Experimental results

- InP (P63mc, nanostructure, in the basal plane): electron mass (measured) 0.093 m_e